HSE06+D3(BJ) predicts that Be2H3BO5 (space group P1, #1) has a calculated E_gap of 7.48 eV.
HSE06 hybrid DFT predicts that Ruddlesden-Popper Ba2SnO4 (strained +4.5% in shear between [001] and [100]) has an average nearest-neighbor distance of 2.230 Å, a shortest O–neighbor distance in the first coordination shell of 2.057 Å and a longest center-to-vertex distance in the O coordination polyhedron of 2.077 Å.
r2SCAN meta-GGA gives InPuF6 (space group Fm-3m, #225) a magnetic moment per atom of 0.62 μ_B/atom.
HSE06 hybrid DFT gives Dy6MoO12 (space group R-3, #148) (remark: 4f levels left out) a calculated E_gap of 3.52 eV.
r2SCAN meta-GGA gives Er3CrS6 (space group Pnnm, #58) (for T = 600 K) an a-axis phonon thermal conductivity κ_ph of 0.78 W/(m K), a lattice contribution to the b-axis thermal conductivity of 0.95 W/(m K) and a κ_L along c of 2.5 W/(m K).
Experiment gives ZrSi2 (Cmcm) a volume of 16.79 Å³/atom (diffraction). SCAN gives C49 ZrSi2 a volume of 16.7 Å³ per atom.
r²SCAN+rVV10 and r²SCAN gives CuIn5Te8 (space group P-42m, #111) (remark: signs depend on the cell's orientation) a piezoelectric modulus e14 of -0.16 C m⁻² and a piezoelectric modulus e36 of -0.16 C m⁻².
r2SCAN meta-GGA gives Pt6AgAuB2 (space group P6/mmm, #191) a Fermi-level density of states g(E_F) in the presence of SOC of 0.35 per eV per atom.